Calculated properties

r2SCAN with HSE06 band edges predicts that a calcium vacancy (V_Ca) in Ca(SCN)2 (space group C2/c) (μ_i fixed by the host's decomposition phases) has a formation energy with Fermi level at valence band top (charge 0) of 3.61 eV, a formation energy with Fermi level at valence band top (charge -1) of 3.85 eV and a formation energy with Fermi level at valence band top (charge -2) of 5.58 eV. r2SCAN gives Zr2TaRh3 (space group Immm) a quadrupole coupling size (Ta) of 861 MHz and a highest NQR line (Ta) of 184 MHz. PET-OMat-S (machine-learned potential) predicts that CaEr2S3 (space group P-3m1) has a bulk modulus of 80 GPa. r2SCAN+U gives BaV3O8 (space group P-1) a Curie Weiss temperature of 8.6 K. As measured, BaV3O8 (P21/m) has a Curie-Weiss temperature of -26 K (from the magnetic susceptibility, on a polycrystal). r2SCAN gives Ni4Cu4Ga (space group I4/mmm) an elastic constant (C11) of 311 GPa, an elastic constant (C12) of 79.8 GPa, an elastic constant (C13) of 147 GPa, an elastic constant (C33) of 245 GPa, an elastic constant (C44) of 108 GPa and an elastic constant (C66) of 35.1 GPa. HSE06 gives Rb2KCl3 (space group Immm) a calculated least direct gap of 6.40 eV and a calculated band gap with spin-orbit coupling of 6.36 eV. r2SCAN+rVV10 predicts that amorphous Hf71La23Al6 oxynitride with 36% N (remark: a learned potential made the glass) has a harmonic heat capacity (500 K) of 0.313 J/(g K) and a harmonic heat capacity (600 K) of 0.323 J/(g K). HSE06 + SOC gives conduction electrons in Bi2Si3O9 (space group P6_3/m) a highest power factor over relaxation time (300 K) of 5.7 ×10¹⁰ W/(m K² s), a highest power factor over relaxation time (600 K) of 13 ×10¹⁰ W/(m K² s) and a highest power factor over relaxation time (900 K) of 16 ×10¹⁰ W/(m K² s). r2SCAN gives Bi14WO24 (space group I4/m) a spin polarisation at Fermi level of 82 %. r2SCAN predicts that MnAu6In2 (space group P4_2/mnm) has a nearest neighbours (Mn–Au) of 2.80 Å and a nearest neighbours (Au–In) of 2.86 Å. r2SCAN gives Cu5AuZn2 (space group Pbam) an interband ε2 (0.5 eV) of 120, an interband ε2 (0.75 eV) of 32, an interband ε2 (1 eV) of 14, an interband ε2 (1.25 eV) of 7.4, an interband ε2 (1.5 eV) of 4.6 and an interband ε2 (2 eV) of 4.5. HSE06 gives a (110)-oriented Ti4TaRu5 surface (space group P4/mmm) (film 4.3 angstroms in thickness) (remark: doubtful) a density of states within about 0.2 eV of the Fermi level of 0.474 states/eV per atom.